Crystal  Symmetry  Case  Theory  Remark  Result  measured
monoclinic FeCo7Ca4Sr4O24  Cm, no. 8  -  r²SCAN+U  -  mean Bader charge (Sr) 1.63 e; mean Bader charge (Ca) 1.63 e; mean Bader charge (Co) 1.76 e; mean Bader charge (Fe) 1.96 e; mean Bader charge (O) -1.14 e  -
L12-ordered Pt3Cr  -  -  LDA  -  density of states within about 0.4 eV of the Fermi level 1.133 states/eV per atom; spin polarisation near the Fermi level 59.94 %; largest spin moment on one atom 2.518 μB  ordered moment 2.88 μB (for Cr, polarized neutron diffraction)
Nb4MoS10  R3m  -  r²SCAN+rVV10  -  spin polarisation of current 21 %  -
monoclinic SnIrSe  P2_1/c, no. 14  (010) facet, 9.5-Å-thick slab  mTASK  -  surface ionization energy 4.27 eV  -
orthorhombic PdLu2O4  Cmce, no. 64  -  r²SCAN  -  electron density of states mass 4.6 m_e; effective density of conduction states at 300 K 2.5e+20 per cm³; distance to the next conduction band 3.00 eV; hole mass 2.5 m_e; hole density of states mass 14 m_e; effective density of valence states at 300 K 1.3e+21 per cm³  -
orthorhombic Cr2Ni3O8  C222_1, no. 20  -  r²SCAN+U  -  rms displacement at 298 K (Ni, a) 0.067 Å; rms displacement at 298 K (Ni, b) 0.071 Å; rms displacement at 298 K (Ni, c) 0.068 Å; rms displacement at 298 K (Cr, a) 0.063 Å; rms displacement at 298 K (Cr, b) 0.059 Å; rms displacement at 298 K (Cr, c) 0.061 Å  -
InSb/Hg0.4375Mg0.5625Te on InSb(110)  -  -  HSE06 + spin-orbit coupling  this method failed a lab check: barrier for electrons  electron barrier from the first layer into the second 0.421 eV  -
trigonal Zn2Cu2Ca3As4  P-3m1, no. 164  -  r²SCAN  -  elastic constant (C11) 160 GPa; elastic constant (C12) 43.8 GPa; elastic constant (C13) 30.8 GPa; elastic constant (C33) 103 GPa; elastic constant (C44) 34.3 GPa; elastic constant (C14) -2.4 GPa  -
orthorhombic Ni3CoFe2  Cmmm, no. 65  (010) facet, 15.7-Å-thick slab  MACE-MPA-0 (machine-learned potential)  -  surface energy 2.60 J/m²  -
CoRu3  P-6m2  -  GGA-PBEsol  -  electron phonon coupling lambda (carriers by spin, minority) 0.48; transport electron phonon coupling (carriers by spin, minority) 0.50  -
Ba2Zr7O16  R-3  -  r²SCAN  -  gap slope with pressure 17.3 meV/GPa; calculated gap slope with log volume -3.23 eV; calculated least direct gap slope with log volume -2.65 eV; hydrostatic bulk modulus 186 GPa  -
tetragonal CrSrO4  I4_1/a, no. 88  -  r²SCAN  -  volume 13.8 Å³ per atom  CrSrO4 (P21/c): volume 14.26 Å³/atom (diffraction)